Computed values

formula & symmetry & system & method & remark & result & experiment \\
\hline
orthorhombic Dy2SrO4 & No. 62 & at T = 600 K & DFT (r2SCAN) & - & lattice contribution to the thermal conductivity parallel to a 1.7 W/m-K; b-axis lattice thermal conductivity 3.6 W/m-K; c-axis lattice thermal conductivity 1.7 W/m-K & - \\
Th2N2Te & I4/mmm & at 600 K & DFT (r2SCAN) & - & lattice contribution to the thermal conductivity parallel to a 6.7 W/m-K; b-axis lattice thermal conductivity 6.7 W/m-K; c-axis lattice thermal conductivity 1.4 W/m-K & - \\
orthorhombic strontium lutetium oxide & No. 63 & at T = 300 K & DFT (r2SCAN) & - & lattice thermal conductivity κ_L 8.9 W/m-K; lattice thermal conductivity without isotope scattering 8.9 W/m-K; phonon thermal conductivity κ_ph in grains of size 100 nm 6.1 W/m-K; lattice contribution to the thermal diffusivity 3.6 mm²/s; volumetric heat capacity at constant volume 2.46 MJ/(m³ K); specific-heat-weighted anharmonic phonon linewidth in percent of frequency 1.9 & - \\
monoclinic AlZn2AsO6 & No. 15 & at T = 600 K & DFT (r2SCAN) & - & lattice contribution to the thermal conductivity parallel to a 4.3 W/m-K; b-axis lattice thermal conductivity 5.2 W/m-K; c-axis lattice thermal conductivity 6.4 W/m-K & - \\
Sr2Cu(AsO4)2 & C2/m & at 300 K & DFT (r2SCAN) & - & lattice thermal conductivity κ_L 1.8 W/m-K; lattice thermal conductivity without isotope scattering 1.8 W/m-K; phonon thermal conductivity κ_ph in grains of size 100 nm 1.6 W/m-K; lattice contribution to the thermal diffusivity 0.88 mm²/s; volumetric heat capacity at constant volume 2.05 MJ/(m³ K); specific-heat-weighted anharmonic phonon linewidth in percent of frequency 4.7 & - \\
monoclinic Zn3Se2S & No. 9 & at T = 600 K & DFT (r2SCAN) & - & lattice contribution to the thermal conductivity parallel to a 6.8 W/m-K; b-axis lattice thermal conductivity 6.1 W/m-K; c-axis lattice thermal conductivity 6.7 W/m-K & - \\
SnTa2O6 & C2/c & at 300 K & DFT (r2SCAN) & - & lattice contribution to the thermal conductivity parallel to a 2.7 W/m-K; b-axis lattice thermal conductivity 2.9 W/m-K; c-axis lattice thermal conductivity 4.1 W/m-K & - \\
monoclinic disodium hydrogen phosphate & No. 14 & at T = 300 K & DFT (r2SCAN) & - & lattice contribution to the thermal conductivity parallel to a 1.1 W/m-K; b-axis lattice thermal conductivity 2.0 W/m-K; c-axis lattice thermal conductivity 1.2 W/m-K & - \\
YCr(BO3)2 & R-3 & at 600 K & r²SCAN+U & - & lattice contribution to the thermal conductivity parallel to a 6.4 W/m-K; b-axis lattice thermal conductivity 6.4 W/m-K; c-axis lattice thermal conductivity 5.1 W/m-K & - \\
monoclinic TiEuO3Cl & No. 12 & at T = 600 K & DFT (r2SCAN) & - & lattice thermal conductivity κ_L 2.0 W/m-K; lattice thermal conductivity without isotope scattering 2.0 W/m-K; phonon thermal conductivity κ_ph in grains of size 100 nm 1.8 W/m-K; lattice contribution to the thermal diffusivity 0.80 mm²/s; volumetric heat capacity at constant volume 2.53 MJ/(m³ K); specific-heat-weighted anharmonic phonon linewidth in percent of frequency 6.9 & - \\
monoclinic AgTeO4 & No. 14 & at T = 600 K & DFT (r2SCAN) & - & lattice contribution to the thermal conductivity parallel to a 4.0 W/m-K; b-axis lattice thermal conductivity 5.8 W/m-K; c-axis lattice thermal conductivity 8.6 W/m-K & - \\
monoclinic CaZnSiO4·H2O & No. 9 & at T = 300 K & DFT (r2SCAN) & - & lattice contribution to the thermal conductivity parallel to a 4.7 W/m-K; b-axis lattice thermal conductivity 3.6 W/m-K; c-axis lattice thermal conductivity 5.0 W/m-K & - \\
monoclinic nickel metasilicate & No. 15 & at T = 600 K & r²SCAN+U & - & lattice thermal conductivity κ_L 3.1 W/m-K; lattice thermal conductivity without isotope scattering 3.1 W/m-K; phonon thermal conductivity κ_ph in grains of size 100 nm 2.7 W/m-K; lattice contribution to the thermal diffusivity 0.92 mm²/s; volumetric heat capacity at constant volume 3.38 MJ/(m³ K); specific-heat-weighted anharmonic phonon linewidth in percent of frequency 4.0 & - \\
wolframite-type gallium tantalate & - & at T = 300 K & DFT (r2SCAN) & - & lattice contribution to the thermal conductivity parallel to a 10 W/m-K; b-axis lattice thermal conductivity 6.7 W/m-K; c-axis lattice thermal conductivity 12 W/m-K & - \\
FeMo3S4 & P-1 & at 600 K & DFT (r2SCAN) & - & lattice contribution to the thermal conductivity parallel to a 0.78 W/m-K; b-axis lattice thermal conductivity 0.98 W/m-K; c-axis lattice thermal conductivity 0.86 W/m-K & - \\
trigonal VCaLiF6 & No. 149 & at T = 300 K & r²SCAN+U & - & lattice thermal conductivity κ_L 3.3 W/m-K; lattice thermal conductivity without isotope scattering 3.3 W/m-K; phonon thermal conductivity κ_ph in grains of size 100 nm 2.8 W/m-K; lattice contribution to the thermal diffusivity 1.2 mm²/s; volumetric heat capacity at constant volume 2.81 MJ/(m³ K); specific-heat-weighted anharmonic phonon linewidth in percent of frequency 5.6 & - \\
In2Se3 & Imm2 & at 300 K & r²SCAN+rVV10 & - & lattice thermal conductivity κ_L 2.6 W/m-K; lattice thermal conductivity without isotope scattering 2.6 W/m-K; phonon thermal conductivity κ_ph in grains of size 100 nm 2.0 W/m-K; lattice contribution to the thermal diffusivity 1.9 mm²/s; volumetric heat capacity at constant volume 1.37 MJ/(m³ K); specific-heat-weighted anharmonic phonon linewidth in percent of frequency 1.9 & In2Se3 (α1, hexagonal): thermal conductivity = 1.05 W/(m K) (300 K, lattice part) \\
monoclinic lead titanate & No. 11 & at T = 300 K & DFT (r2SCAN) & - & lattice thermal conductivity κ_L 2.5 W/m-K; lattice thermal conductivity without isotope scattering 2.5 W/m-K; phonon thermal conductivity κ_ph in grains of size 100 nm 2.1 W/m-K; lattice contribution to the thermal diffusivity 1.2 mm²/s; volumetric heat capacity at constant volume 2.15 MJ/(m³ K); specific-heat-weighted anharmonic phonon linewidth in percent of frequency 4.8 & PbTiO3 (P4mm): thermal conductivity = 5.03 W/(m K) (300 K) \\
Ca2Ta2O7 & C2/m & at 300 K & DFT (r2SCAN) & - & lattice contribution to the thermal conductivity parallel to a 5.7 W/m-K; b-axis lattice thermal conductivity 4.3 W/m-K; c-axis lattice thermal conductivity 5.0 W/m-K & - \\
orthorhombic manganese aluminum germanide & No. 62 & at T = 600 K & DFT (r2SCAN) & - & lattice contribution to the thermal conductivity parallel to a 1.9 W/m-K; b-axis lattice thermal conductivity 2.1 W/m-K; c-axis lattice thermal conductivity 1.9 W/m-K & - \\
triclinic Pd3FeBi2O8 & No. 2 & at T = 300 K & r²SCAN+U & metallic, and in good metals electrons carry most of the heat; the lattice part leaves out scattering by electrons, so may be too high & lattice contribution to the thermal conductivity parallel to a 3.6 W/m-K; b-axis lattice thermal conductivity 5.3 W/m-K; c-axis lattice thermal conductivity 4.8 W/m-K & - \\
orthorhombic ZnFrI3 & No. 36 & at T = 300 K & r²SCAN+rVV10 & - & lattice contribution to the thermal conductivity parallel to a 0.28 W/m-K; b-axis lattice thermal conductivity 0.14 W/m-K; c-axis lattice thermal conductivity 0.29 W/m-K & - \\
orthorhombic PdAg2O2 & No. 71 & at T = 300 K & DFT (r2SCAN) & - & lattice contribution to the thermal conductivity parallel to a 9.4 W/m-K; b-axis lattice thermal conductivity 4.0 W/m-K; c-axis lattice thermal conductivity 0.75 W/m-K & - \\
orthorhombic YbLaS3 & No. 62 & at T = 300 K & DFT (r2SCAN) & - & lattice contribution to the thermal conductivity parallel to a 1.7 W/m-K; b-axis lattice thermal conductivity 1.3 W/m-K; c-axis lattice thermal conductivity 1.4 W/m-K & - \\
hexagonal CuCe3GeS7 & No. 173 & at T = 300 K & DFT (r2SCAN) & - & lattice thermal conductivity κ_L 2.3 W/m-K; lattice thermal conductivity without isotope scattering 2.3 W/m-K; phonon thermal conductivity κ_ph in grains of size 100 nm 1.4 W/m-K; lattice contribution to the thermal diffusivity 1.3 mm²/s; volumetric heat capacity at constant volume 1.70 MJ/(m³ K); specific-heat-weighted anharmonic phonon linewidth in percent of frequency 1.7 & - \\
triclinic InVO5P & No. 2 & at T = 600 K & r²SCAN+U & - & lattice thermal conductivity κ_L 2.9 W/m-K; lattice thermal conductivity without isotope scattering 2.9 W/m-K; phonon thermal conductivity κ_ph in grains of size 100 nm 2.3 W/m-K; lattice contribution to the thermal diffusivity 0.91 mm²/s; volumetric heat capacity at constant volume 3.15 MJ/(m³ K); specific-heat-weighted anharmonic phonon linewidth in percent of frequency 3.6 & - \\
α-Mg2V2O7 & P21/c & at 600 K & DFT (r2SCAN) & - & lattice thermal conductivity κ_L 3.6 W/m-K; lattice thermal conductivity without isotope scattering 3.6 W/m-K; phonon thermal conductivity κ_ph in grains of size 100 nm 2.9 W/m-K; lattice contribution to the thermal diffusivity 1.1 mm²/s; volumetric heat capacity at constant volume 3.19 MJ/(m³ K); specific-heat-weighted anharmonic phonon linewidth in percent of frequency 3.3 & - \\
cubic TaGaBa2O6 & No. 225 & at T = 300 K & DFT (r2SCAN) & - & lattice thermal conductivity κ_L 7.9 W/m-K; lattice thermal conductivity without isotope scattering 7.9 W/m-K; phonon thermal conductivity κ_ph in grains of size 100 nm 5.6 W/m-K; lattice contribution to the thermal diffusivity 3.1 mm²/s; volumetric heat capacity at constant volume 2.57 MJ/(m³ K); specific-heat-weighted anharmonic phonon linewidth in percent of frequency 2.0 & - \\
orthorhombic tin tetraborate & No. 31 & at T = 600 K & DFT (r2SCAN) & - & lattice thermal conductivity κ_L 4.0 W/m-K; lattice thermal conductivity without isotope scattering 4.1 W/m-K; phonon thermal conductivity κ_ph in grains of size 100 nm 3.7 W/m-K; lattice contribution to the thermal diffusivity 1.0 mm²/s; volumetric heat capacity at constant volume 3.91 MJ/(m³ K); specific-heat-weighted anharmonic phonon linewidth in percent of frequency 2.7 & - \\
InHfTaO6 & P-31c & at 300 K & DFT (r2SCAN) & - & lattice contribution to the thermal conductivity parallel to a 8.7 W/m-K; b-axis lattice thermal conductivity 8.7 W/m-K; c-axis lattice thermal conductivity 6.8 W/m-K & - \\
Y2BeO4 & Pnma & at 300 K & DFT (r2SCAN) & - & lattice contribution to the thermal conductivity parallel to a 3.0 W/m-K; b-axis lattice thermal conductivity 5.4 W/m-K; c-axis lattice thermal conductivity 3.8 W/m-K & - \\
2H-molybdenum disulfide & No. 194 & at T = 300 K & r²SCAN+rVV10 & - & lattice contribution to the thermal conductivity parallel to a 98 W/m-K; b-axis lattice thermal conductivity 98 W/m-K; c-axis lattice thermal conductivity 2.2 W/m-K & thermal conductivity = 110 W/(m K) (in the basal plane, 295 K, time-resolved magneto-optic Kerr effect), thermal conductivity = 4 W/(m K) (along c, bulk) \\